First-principles data

Within PBEsol+DMFT, Ti3Co2Ir3 (P-62m) (-3.6% uniaxial strain along [0001]) is found to have a computed band gap of 0.0 eV.

Within r²SCAN, La3PdGa10 (Pmmm) is found to have a colour CIELAB (L*) of 79, a colour CIELAB (a*) of 0.00, a colour CIELAB (b*) of 1 and a colour CIELAB (C*) of 1.

Within HSE, Ag4CuSn3Se8 (C2/m) is found to have a computed band gap of 0.0 eV.

A Ge monovacancy (V_Ge) in pyrite-type GeN2 (at the chemical potentials of the host's decomposition phases) was studied in r²SCAN with HSE06 band edges, where its formation energy with Fermi level at valence band top (charge -1) equals 7.31 eV, its formation energy with Fermi level at valence band top (charge -3) equals 9.37 eV and its formation energy with Fermi level at valence band top (charge -4) equals 11.19 eV.

Within r²SCAN, a (001)-oriented surface of VMo2S4 (C2/m) (S-terminated, with V beneath) is found to have a work function of 5.0 eV.

An I atom occupying a Se lattice site (I_Se) in Si2Se (Cmcm) was studied in r²SCAN+rVV10 with HSE06 band edges, where its transition level above valence band (+1/0) equals 0.45 eV and its transition level below conduction band (+1/0) equals 0.05 eV.

A 2D slab of Mo2VSe6 (Cm) (2-layer stack) was studied in HSE, where its largest spin moment on one atom equals 1.331 μB.

Nb2Se5 (C2/c) was studied in GGA-PBEsol (remark: without LO-TO splitting), where its top optical phonon equals 270 cm⁻¹.

Within HSE, CaAlOsO6 (P-31c) is found to have a computed band gap of 1.2 eV.

Within r²SCAN, LaMg5In7 (Imm2) is found to have an absorption of a small sphere in water (400 to 700 nm) of 9.1 μm²/μm³ and an absorption of a small sphere in water (700 to 1350 nm) of 2.7 μm²/μm³.

Within r²SCAN with spin–orbit coupling, mobile electrons in Ag2Cr2O7 (P-1) (remark: The undoped crystal's own electrons and holes change the coefficient by 10 μV/K or more up to 10¹⁸ per cm³ at 900 K, and the second set's often at heavier doping and lower temperature too. Those values hang on the gap, and on giving electrons and holes the same relaxation time. r2SCAN usually makes a gap too narrow. HSE06 gives these bands a gap of 2.42 eV; The electrons are so heavy that they may hop rather than move in bands, which the calculation assumes) is found to have a Seebeck coefficient at 300 K (doping 1e+18 per cm³) of -740 μV/K, a Seebeck coefficient at 300 K (doping 1e+19 per cm³) of -542 μV/K, a Seebeck coefficient at 300 K (doping 1e+20 per cm³) of -343 μV/K and a Seebeck coefficient at 300 K (doping 1e+21 per cm³) of -146 μV/K.

C20H16Br2 (P-1) (at 3 gigapascals) was studied in r²SCAN+D3(BJ), where its volume equals 9 Å³ per atom. Experimentally, C20H16Br2 (P-1) at ambient pressure has a volume of 10.60 Å³/atom (133 K, diffraction).